Simulation summary

We ran r2SCAN+U on Sc3MoO6 (R-3) and found that its magnetization M is 0.0 μ_B/atom. When an In vacancy in InGaZnO4 glass (mean over sites, Fermi level at the valence band's top, against tetragonal In) is calculated with r2SCAN (remark: the same calculation in HSE06 failed its lab check; a learned potential made the glass), the formation energy E^f[X^q] at q = -1 is 7.07 eV, the formation energy E^f[X^q] at q = -2 is 8.20 eV and the formation energy E^f[X^q] at q = -3 is 9.00 eV. We ran r2SCAN on Ba3Co2Sn7 (Cmmm) and found that its magnetization M is 0.0 μ_B/atom. When InPS4 (C2/m) is calculated with r2SCAN+rVV10, the calculated band gap is 1.7 eV. As measured, InPS4 (I-4) has a band gap of 3.44 eV. When a pair made of a Sc vacancy and a Mg substitutional on Sc in cubic Sc2O3 is calculated with r2SCAN, the charge-state transition level (0/-) referenced to the VBM is 0.65 eV. When ZrTi2Ni2Pd2As4 (Pm) is calculated with r2SCAN, the EFG tensor eigenvalue Vzz for Zr is -4.48 ×10²¹ V/m², the Zr quadrupolar asymmetry parameter ηQ is 0.12, the magnitude of the Zr quadrupole coupling constant is 19.0 MHz and the highest NQR transition frequency for Zr is 5.70 MHz. When a neutral Ge vacancy in YCr6Ge6 (Amm2) (site 4e at 0.5 0.16 0.51, Ge-rich) is calculated with r2SCAN, the defect formation energy (no ionic relaxation) is 2.01 eV and the change in total magnetic moment is 0.8 μB. We ran r2SCAN + SOC on electron transport in BaIrIn4 (Pmma) (remark: The undoped crystal's own electrons and holes change the coefficient by 10 μV/K or more up to 10²¹ per cm³ at 300 K, up to 10²¹ at 600 K and up to 10²¹ at 900 K, and the second set's often at heavier doping and lower temperature too. Those values, of which some even have their sign reversed, hang on the overlap, and on giving electrons and holes the same relaxation time. HSE06 gives these bands no gap) and found that its Seebeck coefficient at 600 K and a carrier concentration of 1e+18 cm⁻³ is 13 μV/K, its Seebeck coefficient at 600 K and a carrier concentration of 1e+19 cm⁻³ is 13 μV/K, its Seebeck coefficient at 600 K and a carrier concentration of 1e+20 cm⁻³ is 13 μV/K and its Seebeck coefficient at 600 K and a carrier concentration of 1e+21 cm⁻³ is 14 μV/K. We ran PBEsol on a Ni substitutional on Au in fluorite-type AuAl2 (on 1 of 8 sublattice sites) and found that its substitution energy E_sub is 0.0 eV. We ran r2SCAN on Ba2Pt4SnAs3 (P-4m2) and found that its ħω_p is 3.92 eV, its rms electron group velocity at EF is 4.62 ×10⁵ m/s, its ρ0λ product is 16.1 ×10⁻¹⁶ Ω m², its lowest Drude plasma frequency is 2.49 eV, its ħω_p (max) is 4.46 eV and its resistivity scaling figure of merit ρλ for the best axis is 12.8 ×10⁻¹⁶ Ω m². When the Ni5Zn(301) surface (Pmmn) is calculated with r2SCAN, the work function Φ is 4.8 eV. When Cu2AsF6 (C2/c) is calculated with r2SCAN+U+rVV10, the heat of formation is -1.8 eV atom⁻¹. When Ti4CuAg (P4/mmm) is calculated with r2SCAN, the absorption cross section per particle volume (C_abs/V) for a small sphere immersed in water, 400 to 700 nm is 14 μm²/μm³ and the absorption cross section per particle volume (C_abs/V) for a small sphere immersed in water, 700 to 1350 nm is 3.8 μm²/μm³. We ran BEEF-vdW on Mo3CrAl2C2 (P3m1) and found that its density of states within about 0.2 eV of the Fermi energy is 0.664 states/eV per atom. When NaIrIn3 (Cmmm) is calculated with r2SCAN, the N(EF) including spin-orbit coupling is 0.39 per eV per atom. We ran r2SCAN on Pr2Mo4O15 (P-1) and found that its C45 is 0.2 GPa, its C46 is 0.5 GPa and its C56 is 5.3 GPa. When La3Pd20Ge6 (Fm-3m) is calculated with r2SCAN, the Ge 4s orbital occupancy per atom is 1.3, the barycentre of the filled part of the Ge 4s band referenced to the Fermi energy is -9.94 eV, the Ge 4p orbital occupancy per atom is 2.8 and the barycentre of the filled part of the Ge 4p band referenced to the Fermi energy is -4.14 eV. We ran r2SCAN+rVV10 on Si3As2Se3 (P-1) and found that its atomic volume is 25 Å3/atom. We ran PBEsol on a neutral Nb vacancy (site 1 of 3) in TaNb7 (I4/mmm) (32-atom supercell, Ta-rich conditions) and found that its energy of formation is 3.1 eV. We ran r2SCAN+rVV10 with HSE06 band edges on NaAlF4(010) on In2O3(110) and found that its barrier height for holes going from NaAlF4 to In2O3 is -3.32 eV and its barrier height for electrons going from In2O3 to NaAlF4 is 3.37 eV. When BeSiAs2 (Amm2) is calculated with HSE06, the atomic volume is 19 Å3/atom. We ran r2SCAN on Sr2Cu3Zn2 (C2/m) and found that its unscreened Drude plasma energy is 4.96 eV, its minimum principal-axis bare plasma energy ħω_p,min is 3.36 eV, its lowest bulk plasmon energy is 9.08 eV, its plasmonic FOM (−Re ε/Im ε) at 633 nm is 1.0, its solar absorptance of an opaque sample is 33 % and its luminous transmittance of a 10 nm thick film is 46 %. We ran r2SCAN on CaLaSn6 (P4/mmm) and found that its imaginary part of the interband dielectric function at 0.5 eV is 92, its imaginary part of the interband dielectric function at 0.75 eV is 82, its imaginary part of the interband dielectric function at 1 eV is 73, its imaginary part of the interband dielectric function at 1.25 eV is 49, its imaginary part of the interband dielectric function at 1.5 eV is 38 and its imaginary part of the interband dielectric function at 2 eV is 20. We ran r2SCAN on Ca5RhPd4 (P4/mmm) and found that its C11 is 96.4 GPa, its C12 is 47.4 GPa, its C13 is 54.6 GPa, its C33 is 76.8 GPa, its C44 is 28.2 GPa and its C66 is 31.5 GPa.